Calculated properties

Crystal & Space group & System & Functional & Result & experiment \\
\hline
zinc-blende CdTe & - & - & r2SCAN+rVV10 & theoretical bandgap 1.17 eV & band gap = 1.43 eV (zincblende, 298 K) \\
potassium copper uranium sulfide (K2Cu2US4) & C2/m, no. 12 & - & DFT-r2SCAN & E_hull 0.0 meV atom⁻¹; cohesive energy 4.29 eV per atom; density 4.71 g/cm3; formation energy E_f calculated with spin–orbit coupling (SOC) -1.308 eV per atom & - \\
Bi2SnTe4 & Cmcm & 119Sn Mössbauer spectrum & r2SCAN+rVV10 & Sn isomer shift relative to CaSnO3 or SnO2 3.50 mm/s; Sn quadrupole splitting -1.65 mm/s; EFG V_zz (Sn) 19.7 ×10²¹ V/m²; η of the EFG at Sn 0.19 & - \\
SnF3(100)/tetragonal GeO2(100) junction, lattice match 2 & - & - & r2SCAN+rVV10 with HSE06 band edges & ΔE_v (film relative to the substrate) 1.28 eV; ΔE_c (film relative to the substrate) 1.50 eV & - \\
nickel copper germanide (Ni3Cu4Ge2) & P-62m, no. 189 & - & DFT-r2SCAN & G 54.5 GPa; E-modulus 148 GPa; Poisson's ratio σ 0.36; density 9.04 g/cm3; bulk modulus B 171 GPa; elastic anisotropy index Aᵁ 0.06 & - \\
ordered Al0.8In0.2P0.4Sb0.6 & Imm2, no. 44 & - & WC & effective mass of electrons 0.38 m_0 & - \\
AlB2N2P & I-4m2 & at 5 GPa & vdW-DF3-opt1 & cell volume per atom 9.2 Å3/atom & - \\
Ga2Se3 & I41md & - & DFT-r2SCAN & G 17 GPa; E-modulus 43 GPa & Ga2Se3 (F-43m): Young's modulus = 60.5 GPa (Berkovich nanoindentation) \\
ZnLaPt2Al2 intermetallic & P-3m1, no. 164 & - & DFT-PBEsol & lowest optical phonon frequency at Γ (imaginary shown as negative) 62.78 1/cm & - \\
SrCaRuH6 & F-43m & - & DFT-HSE06 & a 7.396 Å; density 3.855 g/cm3; average nearest-neighbor distance 1.913 Å & - \\
Ag1 Au1 Br2 Cl4 Cs2 & I4/mmm, no. 139 & - & r2SCAN+rVV10 shifted to the HSE06 gap & long-wavelength index of refraction 2.74; high-frequency dielectric constant 7.50; double refraction at long wavelengths 0.934; Δn at 589 nm 1.205; direct optical absorption onset E_onset at 1 μm⁻¹ 1.10 eV & - \\
LiTlOs2O8 & C2/m & - & DFT-r2SCAN & EFG V_zz (Li) -0.07 ×10²¹ V/m²; η of the EFG at Li 0.10; abs(C_Q) for Li 0.069 MHz; highest ν_NQR(Li) 0.035 MHz; EFG V_zz (Tl) -9.81 ×10²¹ V/m²; η of the EFG at Tl 0.22 & - \\